1. quadruple perovskite Mn4Cu3CaO12 (space group Im-3, no. 204): r²SCAN Curie temperature 202 K, mean field temperature 291 K, Curie Weiss temperature -268 K, magnon bandwidth 259 meV; vs experiment: Curie temperature = 355 K (by magnetisation, on a polycrystal)